Laboratory data

## NdCo4B (P6/mmm, Z = 2)
Experimental results
cell volume: 153.7 Å³

## BaBe2Si2O7 (Pna21, 48 atoms per cell, diffraction)
Experimental results
cell volume: 499.1 Å³

## RbB(CN)4 (tetragonal, I41/a, 40 atoms per cell)
Experimental results
cell volume: 754.5 Å³

## Ta6Ni16Si7 (Th6Mn23 type (G phase), Fm-3m, Z = 4)
Experimental results
cell volume: 1411 Å³